Computed values

| Formula | Symmetry | Case | measured | Method | Remark | Result |
|---|---|---|---|---|---|---|
| NbMo3Se5Te3 | P3m1 | - | - | r²SCAN+D3(BJ) | - | unit-cell parameter a 3.426 angstrom; c lattice constant 26.74 angstrom; crystal density 7.079 g cm⁻³; mean distance to the closest neighbouring atom 2.596 angstrom |
| GaSe2 | P1 | - | - | HSE06 | - | theoretical VBM–CBM gap 2.03 eV |
| Pt2NiGe | Fmmm | - | - | r²SCAN + spin-orbit coupling | The undoped crystal's own electrons and holes change the coefficient by 10 μV/K or more up to 10²¹ per cm³ at 300 K, up to 10²¹ at 600 K and up to 10²¹ at 900 K, and the second set's often at heavier doping and lower temperature too. Those values, of which some even have their sign reversed, hang on the overlap, and on giving electrons and holes the same relaxation time. HSE06 gives these bands no gap | S (undoped, τ ∝ 1/DOS, 300 K) -13 uV/K; S (undoped, τ ∝ 1/DOS, 600 K) -38 uV/K; S (undoped, τ ∝ 1/DOS, 900 K) -52 uV/K |
| Br4 Ga1 Na3 | Cmmm, no. 65 | - | - | r2SCAN | - | r2SCAN band gap before spin-orbit correction 3.54 eV |
| Cu3 Er2 K1 Se5 | Cmcm, no. 63 | - | - | r2SCAN | - | ⟨V_Bader⟩(K) 20.9 Å^3; ⟨V_Bader⟩(Er) 15.0 Å^3; ⟨V_Bader⟩(Cu) 14.7 Å^3; ⟨V_Bader⟩(Se) 29.9 Å^3 |
| MnPdTe4 | P2/m | - | - | r²SCAN+rVV10 | - | vertical distance between the top and bottom atoms of a layer 3.06 angstrom; bulk layer spacing d 5.51 angstrom; closest interlayer contact distance 3.45 angstrom |
| Cs1 O8 Pd1 Ru2 | C2/m, no. 12 | - | - | r2SCAN | - | magnitude of the Ru quadrupole coupling constant 63.0 MHz; highest nuclear quadrupole resonance frequency of ruthenium 17.7 MHz |
| Ba3 Ir2 Mg1 O9 | P-3m1, no. 164 | - | - | r2SCAN | - | Ba 5p orbital occupancy per atom 5.9; mean energy of the filled barium 5p states measured from the Fermi level -11.54 eV; Ir 5d orbital occupancy per atom 6.4; mean energy of the filled iridium 5d states measured from the Fermi level -4.70 eV; O 2p orbital occupancy per atom 5.1; mean energy of the filled oxygen 2p states measured from the Fermi level -3.61 eV |
| C34H32N4O8Zn2 | P-1 | - | - | r²SCAN+rVV10 | - | Vzz at the Zn nucleus 2.93 ×10²¹ V/m²; EFG asymmetry parameter η at the Zn site 0.33; magnitude of the Zn quadrupole coupling constant 8.63 MHz; highest nuclear quadrupole resonance frequency of zinc 2.54 MHz |
| diiron arsenide | P4/nmm, no. 129 | - | a = 3.634, c = 5.985 Å (Cu2Sb type) | r²SCANh | - | unit-cell parameter a 3.867 angstrom; c lattice constant 5.779 angstrom |
| Y3Ir2PtIn2Sn | Amm2 | - | - | r2SCAN | - | absorption cross section per unit volume of a small sphere in water from 400 to 700 nm 15 μm²/μm³; absorption cross section per unit volume of a small sphere in water from 700 to 1350 nm 6.3 μm²/μm³ |
| C3 Lu2 N6 | R32, no. 155 | +2.25% biaxial strain in the (10-10) plane | unstrained C3 Lu2 N6 (R32): volume = 15.16 Å³/atom (293 K, diffraction) | PET-MAD-S 1.6 (machine-learned potential) | - | mean atomic volume 15.4 A^3/atom |
| Ge1 Mn3 | Pm-3m, no. 221 | +3% uniaxial strain along [001] | Ge1 Mn3 (P63/mmc): ordered moment = 2.2 μB (for Mn, give or take 0.1, at 10 K, by polarised neutron diffraction, on a single crystal); unstrained Ge1 Mn3 (D0_22, I4/mmm): magnetic anisotropy constant = 0.91 MJ/m³ (298 K) | WC | - | D(E) averaged from about 0.2 eV below to about 0.2 eV above EF 1.114 states/eV per atom; average Fermi velocity 1.907 10⁵ m/s; spin polarization near the Fermi level 57.86 %; largest local spin magnetic moment μ_spin 1.692 μB; spin-orbit-induced magnetic anisotropy energy (positive for an easy axis) -0.060 meV/atom; Ku -0.815 MJ/m³ |
| Bi2 Hg1 O4 | C2/m, no. 12 | - | - | r²SCAN+rVV10 | - | ΔHf -1.08 eV/atom |
| FrRuF6 | R-3m | - | - | HSE06 | - | theoretical VBM–CBM gap 3.91 eV |
| Al9 Y11 Zn4 | Cmmm, no. 65 | - | - | r2SCAN | - | average Bader charge of Y 1.40 e; average Bader charge of Zn -1.42 e; average Bader charge of Al -1.08 e |